Compound  Symmetry  Case  Theory  Calculated optical band gap energy [eV]  lab value
cubic cesium tin chloride  #221  lattice parameters and atomic positions from r2SCAN+rVV10  r2SCAN+rVV10 with independent particles and HSE06's gap, where absorption reaches 1 per μm  1.17  band gap 2.83 eV (cubic perovskite, powder, 300 K, UV-visible diffuse reflectance)